DFT results

With DFT-r2SCAN, we obtain for the Li4W2Mn3H18 (101) surface (Imm2) (spin-unpolarized) a surface energy per unit area of 0.57 J/m^2. Calculations on Sr2NiAgAs4 (Amm2) with DFT-r2SCAN yield an imaginary dielectric function ε_2 (interband only) at 0.5 eV of 56, an imaginary dielectric function ε_2 (interband only) at 0.75 eV of 24, an imaginary dielectric function ε_2 (interband only) at 1 eV of 15, an imaginary dielectric function ε_2 (interband only) at 1.25 eV of 13, an imaginary dielectric function ε_2 (interband only) at 1.5 eV of 11 and an imaginary dielectric function ε_2 (interband only) at 2 eV of 8.4. Calculations on Pt2CuSn (I4/mmm) with DFT-r2SCAN yield a Fermi-level density of states of 0.25 per eV per atom. Calculations on C22H10Cl6 (P-1) with r²SCAN+rVV10 yield a d_NN(C–H) of 1.08 Å, a shortest C–C distance of 1.36 Å and a d_NN(C–Cl) of 1.71 Å. With DFT-r2SCAN, we obtain for monoclinic gallium(III) oxide a largest phonon frequency in the Brillouin zone of 803 1/cm, a highest Γ-point LO phonon wavenumber of 790 1/cm, an average phonon frequency of 393 1/cm, a T_D derived from the average phonon frequency of 755 K, a largest frequency gap in the phonon band structure of 0 1/cm and a zero-point vibrational energy of 73.2 meV atom⁻¹. When it is measured, the Debye temperature is 562 K (single crystal, from elastic constants measured by resonant ultrasound spectroscopy). With r²SCAN-L, we obtain for Cr2WRh9 (P-3m1) an electronic density of states near the Fermi level (within about 0.4 eV) of 0.952 states/eV per atom, a spin polarisation of the electronic states near the Fermi level of 30.30 % and a maximum site-projected spin moment of 2.491 μB. With DFT-r2SCAN, we obtain for La2ZnTiO6 (P21/c) a total (electronic + ionic) dielectric constant of 38.7. In the lab, La2ZnTiO6 (P21/c) shows a static permittivity of 34 (polycrystal, 96% dense, microwave resonance at 4.25 GHz). Calculations on a neutral magnesium vacancy defect in MgCd2Se2S (Cmc2_1) (magnesium-rich environment) with r²SCAN+rVV10 yield a formation energy E_f of 5.48 eV. Calculations on NbCoNiIn (F-43m) with DFT-r2SCAN yield a bulk modulus B_0 of 171 GPa. Calculations on Ca5P8 (C2/m) with diffusion Monte Carlo on cohesion (with LDA's fixed nodes, against r²SCAN) yield a ΔE_coh (DMC − DFT) of -0.22 eV atom⁻¹. With r²SCAN+rVV10, we obtain for BaCaMnTe3 (Pnma) an average volume per atom of 33.4 Å3/atom. With r²SCAN+rVV10, we obtain for Pn-3m Cu2O (110) deposited on Pm-3m BaSnO3 (100), fit 2 an interfacial work of separation of 1.81 J/m^2, a shortest interatomic distance across the interface of 1.90 Å and an interface dipole barrier of -0.224 eV. With DFT-HSE06, we obtain for Ir2SnB2 (I4/mmm) (remark: doubtful: it includes the strain energy of another functional's geometry) an E_f of -0.15 eV atom⁻¹. With DFT-r2SCAN, we obtain for Ta4W3Rh (Pmmm) a Fermi-level DOS projected onto Ta 5d orbitals (per eV per Ta atom) of 0.36, a Fermi-level DOS projected onto W 5d orbitals (per eV per W atom) of 0.59 and a Fermi-level DOS projected onto Rh 4d orbitals (per eV per Rh atom) of 0.49. With DFT-r2SCAN, we obtain for barium aluminum tantalate (Fm-3m) (remark: without LO-TO splitting) a top zone-centre optical mode of 782 1/cm. Calculations on Ba3Mg2CdO6 (C2) with DFT-PBEsol yield an average high-frequency dielectric constant of 3.943 and a direction-averaged n(0) of 1.986. Calculations on MgAu6Ge (I4/mmm) with DFT-r2SCAN yield a shortest Au–Au distance of 2.82 Å, a d_NN(Mg–Au) of 2.83 Å and a d_NN(Au–Ge) of 2.86 Å. With DFT-r2SCAN, we obtain for GaCrS3 (C2/c) (at 300 K) a third- to second-order force ratio F_3/F_2 in percent at classical thermal displacements of 16, a percent of heat-carrying phonon scattering due to four-phonon processes of 11 and a Wigner coherence term as a percentage of total κ_L of 3. With SOGGA, we obtain for LaScPtFeZn4 (Amm2) a magnetic moment of 0.23 μB/atom. Calculations on SrAg2F4 (Cmmm) with r²SCAN shifted to the HSE06 gap yield a refractive index n_a at 589 nm of 1.72, a real part of the refractive index for E ∥ b at 589 nm of 1.70 and a real part of the refractive index for E ∥ c at 589 nm of 1.72. With r²SCAN+rVV10, we obtain for the RbNd2CuS4 (130) surface (Cmcm) (remark: 4f levels left out) a surface IP of 4.29 eV. With r²SCAN and HSE06, we obtain for RuOF3 (P2_12_12_1) (remark: signs depend on the cell's orientation) a piezoelectric matrix element e14 (stress-charge form) of 0.09 C m⁻², a piezoelectric matrix element e25 (stress-charge form) of 0.23 C m⁻² and a piezoelectric matrix element e36 (stress-charge form) of 0.09 C m⁻². With DFT-r2SCAN, we obtain for ScZr2AuN (P4/mmm) a L* (CIELAB colour) of 77, an a* value of 1, a CIELAB yellow-blue coordinate b* of -6 and a CIELAB chroma C* of 7. With DFT-r2SCAN, we obtain for GeV4O8 (F-43m) (element: Li) an average binding energy E_b of Li inserted into the lattice voids of 3.09 eV, an average Li intercalation voltage of 3.09 V, a volume expansion upon Li insertion of 2.0 %, a decomposition energy after filling with lithium (negative if stable) of 55 meV atom⁻¹ and a max. Li insertion strain (fully filled) of 1.2 %. With HISS, we obtain for TaPd (Pmma) a wavenumber of the lowest-lying optical phonon at the Brillouin zone centre (negative if imaginary) of -39.36 1/cm. Calculations on AgPdF3 (P2_1/m) with DFT-r2SCAN yield a b-axis hole effective mass of 0.90 m_0 and a m_h at 3° to [001] of 3.6 m_0. With r²SCAN+rVV10, we obtain for C2/m Ni3Sn4 (001) deposited on Fm-3m ErAs (100) an interfacial work of separation of 1.23 J/m^2, a shortest interatomic distance across the interface of 2.42 Å and a work function difference (Ni3Sn4 minus ErAs) of 0.335 eV. With DFT-r2SCAN, we obtain for Tl2Ag2PdO6 (C2/m) an average volume per atom of 15.7 Å3/atom. With DFT-r2SCAN, we obtain for PrNiGa2 (Cmmm) a maximum ρλ over the transport axes of 45.5 ×10⁻¹⁶ Ω m². Calculations on Ti2Mo4Si5 (Ibam) with DFT-r2SCAN yield a mean imaginary part of the interband dielectric function from 800 to 2500 nm of 38. Calculations on a palladium vacancy defect in Ta2Pd3Se8 (Pbam) (Wyckoff position 2a at (0, 0, 0), chemical potentials most favourable to the defect) with r²SCAN with HSE06 band edges yield a formation energy in the +2 charge state with the Fermi level at the valence band maximum of 0.31 eV, a formation energy in the +1 charge state with the Fermi level at the valence band maximum of 0.67 eV, a formation energy in the 0 charge state with the Fermi level at the valence band maximum of 1.23 eV, a formation energy in the -1 charge state with the Fermi level at the valence band maximum of 1.93 eV and a formation energy in the -2 charge state with the Fermi level at the valence band maximum of 3.26 eV. Calculations on Co3PtNi2 (P3m1) with DFT-r2SCAN yield an E_f of 0.04 eV atom⁻¹.